First-principles data

When RbSnP (P3m1, #156) is calculated with PET-OMat-S (machine-learned potential), the heat of formation is -0.33 eV per atom.

When ordered PtS0.5Se0.5 (P-4m2, #115) is calculated with RPA@r2SCAN, the heat of formation is -0.40 eV per atom.

In the lab, YRh2 (Fd-3m) shows a formation enthalpy of -196 kJ/mol, or -0.678 eV per atom (by direct-synthesis calorimetry). We ran rev-vdW-DF2 on YRh2 (Fd-3m, #227) and found that its heat of formation is -0.75 eV per atom.

We ran r2SCAN on Tl2CrPu3O12 (C2/m, #12) and found that its heat of formation is -2.22 eV per atom.

We ran r2SCAN on defect chalcopyrite CdGa2S4 (I-4, #82) and found that its heat of formation is -0.85 eV per atom.

When CrMoAs22Te12Se24 (P1, #1) is calculated with r2SCAN+rVV10, the heat of formation is -0.13 eV per atom.

When ordered LiTiPtGa0.5Al0.5 (P-4m2, #115) is calculated with r2SCAN, the heat of formation is -0.90 eV per atom.

We ran r2SCAN on Tb3RhGe3 (C2/m, #12) and found that its heat of formation is -1.02 eV per atom.

We ran r2SCAN+rVV10 on Ca2Ni (C2/m, #12) and found that its heat of formation is -0.06 eV per atom.

We ran r2SCAN on Mn2Zn6Ga (Fmmm, #69) and found that its heat of formation is -0.07 eV per atom.

We ran rVV10 on Ca2Ag3Au3Ga4 (Imm2) (remark: doubtful: it includes the strain energy of another functional's geometry) and found that its heat of formation is -0.33 eV per atom.

When CO2 (Pa-3, #205) is calculated with RPA@r2SCAN, the heat of formation is -1.38 eV per atom.

When Hf5ZrSe3 (R3) is calculated with MS-B86bl, the heat of formation is -0.74 eV per atom.

When elpasolite Cs2AgInCl6 is calculated with BLYP, the heat of formation is -1.44 eV per atom.

When Ta3B2 (P4/mbm) is calculated with HSE06, the heat of formation is -0.80 eV per atom.

When K2PdAt4 (P4/mmm, #123) is calculated with r2SCAN+rVV10, the heat of formation is -0.85 eV per atom.

When CuAu4Al3 (I4/mmm, #139) is calculated with r2SCAN, the heat of formation is -0.27 eV per atom.

We ran r2SCAN+rVV10 on PdP2S6 (C2, #5) and found that its heat of formation is -0.24 eV per atom.

We ran r2SCAN on Cu4Au4Sn (I4/m, #87) and found that its heat of formation is 0.02 eV per atom.

When MgYRh2Sn2 (P-3m1, #164) is calculated with LDA, the heat of formation is -0.71 eV per atom.

We ran r2SCAN on Ir5Sn7 (I4mm) and found that its heat of formation is -0.27 eV per atom.

When C30H26Cu3N4O10 (P-1, #2) is calculated with r2SCAN+rVV10, the heat of formation is -0.22 eV per atom.

We ran r2SCAN on Sr2TlGa3P4 (Cm, #8) and found that its heat of formation is -0.70 eV per atom.

We ran r2SCAN+rVV10 on CsBa6ScRu4O18 (P-3m1, #164) and found that its heat of formation is -2.35 eV per atom.